ZrMgCu₂O₄ [P-3m1, no. 164] by r2SCANh => mean atomic volume 13.0 A^3/atom
Na₂NH₅ [Cm, no. 8] by r2SCAN+rVV10 => formation enthalpy -0.27 eV per atom
zircon-type VLuO₄ [I4₁/amd, no. 141] by r2SCAN+rVV10 => magnetic moment 0.00 μB/atom
face-centered cubic Li, +1.2% equibiaxial strain in (110) by LDA => density of electronic states g(E) within roughly 0.2 eV on either side of the Fermi level 0.503 states/eV per atom, mean Fermi speed 7.848 10⁵ m/s, directionally averaged bare plasma frequency 6.564 eV, direction-averaged resistivity scaling figure of merit (ρ0λ) 9.529 10⁻¹⁶ Ω m², strain energy Es 0.131 meV atom⁻¹, average in-plane normal stress (+ tensile, − compressive) 0.231 GPa; vs experiment: unstrained Li (Im-3m): plasma energy 6.4 eV (Drude fit to optical data)